Niobium
First ionization energy: 6.76 eV

Molybdenum
First ionization energy: 7.09 eV

Technetium
First ionization energy: 7.12 eV

Ruthenium
First ionization energy: 7.36 eV

Rhodium
First ionization energy: 7.46 eV

Palladium
First ionization energy: 8.34 eV